{"compound": "AlAs", "method": "r2SCAN meta-GGA", "theoretical smallest direct gap [eV]": 2.617, "measured": "smallest direct gap = 2.95 eV (zincblende, 300 K)"}
{"compound": "L12 Co3Ti", "space_group": "No. 221", "method": "PBEsol+DMFT at 600 K with a fixed double counting", "magnetic ions' share of the states at the poorer edge of the gap by DMFT, taken as 0 if there is no gap or a wide band sets it [%]": 0.0}
{"compound": "Ga4Se3S", "system": "sheet", "method": "HSE06@PBE", "theoretical smallest direct gap [eV]": 2.980}
{"compound": "BeF4Pb", "space_group": "No. 11", "method": "r2SCAN+rVV10", "density [g/cm³]": 5.79, "cohesive energy [eV/atom]": 4.83}
{"compound": "As3Ga4InP2", "space_group": "No. 160", "method": "PET-MAD-S 1.6 (machine-learned potential)", "volume [Å³ per atom]": 22.9}
{"compound": "CoNbCl6", "space_group": "P312", "method": "r2SCAN+U", "formation energy [eV per atom]": -1.32}
{"compound": "tetragonal rutile O2Sn", "method": "PET-OMAD-S (machine-learned potential)", "shear modulus (Hill average) [GPa]": 47.86, "Young's modulus (Hill average) [GPa]": 132.0, "elastic constant C11 [GPa]": 187.1, "elastic constant C12 [GPa]": 185.5, "elastic constant C13 [GPa]": 136.5, "elastic constant C33 [GPa]": 387.4, "measured": "shear modulus = 101.8 GPa (rutile), Young's modulus = 263 GPa (298 K), C11 = 261.7 GPa (cassiterite (rutile structure), 298 K), C12 = 177.2 GPa (single crystal), C13 = 155.5 GPa (single crystal), C33 = 449 GPa (single crystal, ultrasonic pulse superposition)"}
{"compound": "rock-salt ScS", "space_group": "Fm-3m", "method": "TPSS", "density of states within about 0.2 eV of the Fermi level [states/eV per atom]": 0.521, "mean Fermi velocity [10⁵ m/s]": 7.380}
{"compound": "GaInN3Sc", "space_group": "No. 156", "method": "DFT (PBEsol)", "volume [Å³ per atom]": 11.0}
{"compound": "AgIO3", "space_group": "No. 148", "method": "HSE06 hybrid DFT", "theoretical band gap [eV]": 3.32, "measured": "AgIO3 (Pca21): band gap = 3.4 eV (approximate value)"}
{"compound": "NaSn", "space_group": "P4/mmm", "method": "DFT (PBEsol)", "magnetic moment [μB per atom]": 0.00}
{"compound": "IrMgMnSn", "space_group": "No. 216", "method": "r2SCAN meta-GGA", "largest atomic moment [μB]": 3.90, "magnetisation [T]": 0.71, "size of the spin polarisation at Fermi level [%]": 97, "lead of parallel spins over the best other order [meV per magnetic atom]": 38}
{"compound": "Mg2CdAs2", "space_group": "Pm", "method": "r2SCAN+rVV10", "density [g/cm³]": 4.77, "energy above competing phases [meV/atom]": 39, "cohesive energy [eV/atom]": 2.75}
{"compound": "GeBi2Te4", "space_group": "R3m", "system": "sheet, 1 layer", "method": "rVV10", "cleavage energy [J/m²]": 0.46}
{"compound": "CsSb2Sn3V3", "space_group": "No. 156", "method": "r2SCAN meta-GGA", "density [g/cm³]": 5.81, "cohesive energy [eV/atom]": 3.52, "states at Fermi level [per eV per atom]": 0.396}
{"compound": "As3PTa4", "space_group": "No. 5", "system": "Va_Ta[0] center (site 1 of 3), calculated in a cell of 32 atoms", "method": "DFT (PBEsol)", "remark": "doubtful", "theoretical gap between filled and empty levels [eV]": 0.000}
{"compound": "AlN", "space_group": "F-43m", "method": "DFT (PBEsol)", "shear modulus (Hill average) [GPa]": 119.7, "Young's modulus (Hill average) [GPa]": 299.8, "elastic constant C11 [GPa]": 288.4, "elastic constant C12 [GPa]": 158.9, "elastic constant C44 [GPa]": 180.4, "highest zone-centre vibration of the computed cell [cm⁻¹]": 703.7, "measured": "AlN (P63mc): shear modulus = 126 GPa (ceramic, hot-pressed); AlN (hexagonal, P63mc): Young's modulus = 308 GPa (ceramic)"}
{"compound": "Ca2ScSbO6", "space_group": "R3", "method": "r2SCAN meta-GGA", "hydrostatic piezoelectric coefficient [pC/N]": 15.2, "least principal strain coefficient in a field along the polar axis [pC/N]": -7.4, "largest piezoelectric shear coefficient [pC/N]": 28.1, "largest coupling of a shear thickness vibration [%]": 17.2}
{"compound": "GeSi3", "space_group": "No. 160", "method": "HSE06@PBE", "theoretical smallest direct gap [eV]": 1.772}
{"compound": "LuPb3", "space_group": "No. 51", "method": "r2SCAN meta-GGA", "formation energy [eV per atom]": -0.21}
{"compound": "In4Ti3", "space_group": "No. 139", "method": "r2SCAN meta-GGA", "density [g/cm³]": 7.17, "cohesive energy [eV/atom]": 3.55, "states at Fermi level [per eV per atom]": 0.569}
{"compound": "LiNiO2", "space_group": "No. 14", "method": "r2SCAN meta-GGA", "density [g/cm³]": 4.86, "energy above competing phases [meV/atom]": -7, "cohesive energy [eV/atom]": 4.53, "measured": "LiNiO2 (rhombohedral CsCl2I type, R-3m): density = 4.81 g/cm³"}
{"compound": "Y2S3", "space_group": "Ia-3", "system": "no spin", "method": "r2SCAN+rVV10", "volume [Å³ per atom]": 25.4, "measured": "Y2S3 (P21/m): volume = 23.57 Å³/atom (293 K, diffraction)"}
{"compound": "CaNa2S4Sn", "space_group": "No. 121", "method": "r2SCAN meta-GGA", "magnetic moment [μB per atom]": 0.00}